compound & symmetry & case & measured & functional & remark & result \\
\hline
Ga2Lu & Imma & - & - & r2SCAN & - & density 9.15 g/cm³; energy above competing phases 8 meV/atom; cohesive energy 3.96 eV/atom; states at Fermi level 0.42 per eV per atom \\
AlNi2Hf & Fm-3m & at the lattice parameters of HfPd2Al & - & PBEsol & - & magnetic moment 0.00 μB per atom \\
SnHfSe4 & P2/m & isolated sheet, 2-layer stack & - & PBE+D3(BJ) & - & cleavage energy 0.40 J/m² \\
molybdenum monoboride & P-6m2 & - & - & PBE & - & density of states within about 0.2 eV of the Fermi level 0.929 states/eV per atom; mean Fermi velocity 4.008 10⁵ m/s \\
ordered Cs0.75K0.25Cl & P4/mmm & - & - & r2SCAN+rVV10 & - & formation energy -2.27 eV per atom \\
potassium hexafluoroaurate(V) & R-3 & - & - & G₀W₀@r2SCAN (with r2SCAN's spin-orbit coupling added) & - & calculated least direct gap by G0W0 with spin-orbit coupling 6.34 eV; calculated excess of the least direct gap over the band gap by G0W0 with spin-orbit coupling 0.05 eV \\
Bi2OS2 & P4/nmm & - & - & r2SCAN+rVV10 & - & density-of-states mass of the electrons 1.47 mₑ; electron mass in the lightest direction 0.17 mₑ; electron mass in the heaviest direction 22.98 mₑ; electrons' distance to the next band at their edge 0.12 eV; density-of-states mass of the holes 1.18 mₑ; hole mass in the lightest direction 0.14 mₑ \\
tantalum dihydride & P6_3mc & - & - & phonons alone in PBEsol, at 300 K & - & mean free path of electrons at 300 K 9.2 nm \\
AsTeO4F & P4/n & - & - & r2SCAN+rVV10 & - & volume 14.2 Å³ per atom \\
Mg4AcLa & F-43m & - & - & r2SCAN & - & volume 29.4 Å³ per atom \\
BaSrO2 & P4/mmm & (110) surface, 10.9 Å film & - & PBE & - & surface energy 0.33 J/m² \\
K3B6O10Cl & R3m & - & - & HSE06 & - & calculated least direct gap 6.93 eV \\
lead chloroplatinate & R-3 & - & - & r2SCAN+rVV10 & - & formation energy -0.94 eV per atom \\
Bi3Mn4Sb & P-6m2 & transition: Curie & - & PBE force theorem & - & Curie-Weiss temperature by the force theorem 673 K; magnon bandwidth by the force theorem 130 meV; spin-wave stiffness by the force theorem 548 meV Å² \\
HgZnSeTe & Pmm2 & +4.5% (001) biaxial strain & - & PET-MAD-S 1.6+D3(BJ) (machine-learned potential) & - & energy relative to the unstrained cell 17.05 meV/atom; mean in-plane stress, positive in tension 2.090 GPa \\
Co2KF6 & Imma & - & - & r2SCAN+U & - & density 3.34 g/cm³; energy above competing phases 42 meV/atom \\
RuTaCN & P3m1 & - & - & MACE-MPA-0 (machine-learned potential) & - & formation energy -0.17 eV per atom \\
BaSrCu4O8 & Cmmm & - & - & r2SCAN & - & density 4.89 g/cm³; energy above competing phases 11 meV/atom; cohesive energy 4.46 eV/atom \\
CaVP2Se6 & P2/c & - & - & r2SCAN+rVV10 & - & calculated least direct gap 1.42 eV \\
hexagonal close-packed technetium & - & - & - & PBE & - & resistivity times mean free path, ρλ (in the basal plane) 5.612 10⁻¹⁶ Ω m²; resistivity times mean free path, ρλ (along c) 3.891 10⁻¹⁶ Ω m² \\
fcc iridium & - & at 8 gigapascals & Ir (Fm-3m) at ambient pressure: Debye temperature 420 K (calorimetric, fit of specific heat); Ir (fcc, Fm-3m) at ambient pressure: longitudinal speed of sound 5380 m/s (293 K), transverse speed of sound 3050 m/s & PET-OMAD-S (machine-learned potential) & - & longitudinal speed of sound in a polycrystal 5.838 km/s; transverse speed of sound in a polycrystal 3.464 km/s; elastic Debye temperature 476.5 K \\
blue gold (In2Au) & - & - & formation enthalpy -18 kcal/mol (298.15 K) & LDA & - & formation energy -0.27 eV per atom \\
WC-type vanadium(III) nitride & - & - & VN (Fm-3m): shear modulus 159 GPa (isotropic average); VN (NaCl type, Fm-3m): Young's modulus 357 GPa & PBEsol & - & density of states within about 0.2 eV of the Fermi level 0.152 states/eV per atom; mean Fermi velocity 2.536 10⁵ m/s; shear modulus (Hill average) 281.8 GPa; Young's modulus (Hill average) 671.8 GPa; elastic constant C11 672.5 GPa; elastic constant C12 207.1 GPa \\
ordered Ta0.5Nb0.5C & P-6m2 & - & - & r2SCAN & - & formation energy -0.28 eV per atom \\
L21 InCu2Sc & - & - & volume 16.09 Å³/atom (diffraction) & LDA & - & volume 15.1 Å³ per atom \\
titanium(IV) oxyhydroxide & Amm2 & - & - & r2SCAN+D4, at 0 K, by one route & - & spontaneous polarisation 82.3 μC/cm² \\
SnAg2Te3 & Cc & - & - & r2SCAN+rVV10 & - & density 6.05 g/cm³; energy above competing phases 39 meV/atom; cohesive energy 3.01 eV/atom \\
CoFe5B2 & Amm2 & - & - & r2SCAN & - & volume 9.9 Å³ per atom \\
Sn2Co4TaSc & P4/mmm & - & - & r2SCAN & - & largest atomic moment 1.22 μB; magnetisation 0.40 T; size of the spin polarisation at Fermi level 100 %; lead of parallel spins over the best other order 119 meV per magnetic atom \\
CaHgSn & P63mc & - & - & r2SCAN+rVV10 & - & volume 25.8 Å³ per atom \\
TiMoS2Se2 & P3m1 & neutral S vacancy (site 2 of 4), 36-atom cell, from the pure elements & - & LDA & doubtful: it includes the strain energy of another functional's geometry & formation energy 3.79 eV \\
ZrOsH6 & F-43m & element: H & - & a learned potential, harmonic, on a structure that the potential relaxed and DFT didn't & - & lowest optical phonon at Γ (negative if imaginary) by a learned potential 184 cm⁻¹; highest phonon at Γ without the LO shift by a learned potential 2075 cm⁻¹; lowest phonon among the waves that double the cell (negative if imaginary) by a learned potential 78 cm⁻¹; most imaginary phonon (negative, or 0 if there is none) by a learned potential 0 cm⁻¹; top of the phonon spectrum by a learned potential 2084 cm⁻¹; mean phonon frequency by a learned potential 901 cm⁻¹ \\